First-principles data

Crystal; Space group; Case; observed; Functional; Remark; Result
marcasite-type ruthenium diarsenide; -; -; volume 16.61 Å³/atom (diffraction); PBEsol; -; atomic volume 17 Å^3/atom
WReTe₂; P6̄; -; -; r²SCAN+rVV10; -; "crystallographic density Dx 9.62 g/cm³; signed distance to the hull of all other phases (positive above) 74 meV per atom; cohesive energy of the solid 5.40 eV per atom; DOS(EF) 0.34 per eV per atom"
LiMgVF7; Imma; -; -; r²SCAN+U; the magnetic order is undecided; "site magnetic moment (max.) 0.78 μB; saturation magnetisation μ_0M_s 0.09 T; E(lowest non-FM order) − E(FM) 0.0 meV per magnetic atom"
MnCu₂Zn; Fm3̄m; -; -; r²SCAN; -; bulk elastic modulus 124 GPa
BiSb₃Te₆; -; free-standing 2D crystal, isotropic in-plane strain of +3%; -; HSEsol; -; electron affinity (EA) 4.9 eV
Zr₂NbCN₂; I4mm; -; -; SevenNet-l3i5 (machine-learned potential); -; lowest zone-center optical phonon frequency (negative if imaginary) 119.5 cm⁻¹
ZrSnSe₄; P2/m; -; -; PBE+D3(BJ); -; "a-axis length 5.977 Å; cell parameter along the b axis 3.772 Å; length of lattice vector c 6.706 Å; crystallographic density Dx 5.779 g/cm³; avg. NN distance rNN 2.698 Å; lattice parameter β (conventional cell) 92.18 °"
Cs₂TlBi; Fm3̄m; -; -; r²SCAN+rVV10; -; atomic volume 45 Å^3/atom
TiWGe₄; P4/mmm; -; -; PBEsol; -; atomic volume 15 Å^3/atom
ZrTa₆C₇; R3̄m; biaxially strained by +1.5% in the (0001) plane; -; PET-OMat-S (machine-learned potential); -; "energy difference ΔE with respect to the unstrained lattice 8.332 meV per atom; average in-plane normal stress (+ tensile, − compressive) 7.714 GPa"
α-LiAlO2; R-3m; -; LiAlO2 (P41212): volume 10.43 Å³/atom (345 K, diffraction); PET-OMat-S (machine-learned potential); -; atomic volume 8 Å^3/atom
NbRu2Al; Fm-3m; at 6 GPa; NbRu2Al (Fm-3m) at ambient pressure: volume 14.43 Å³/atom (diffraction); r²SCAN; -; atomic volume 14 Å^3/atom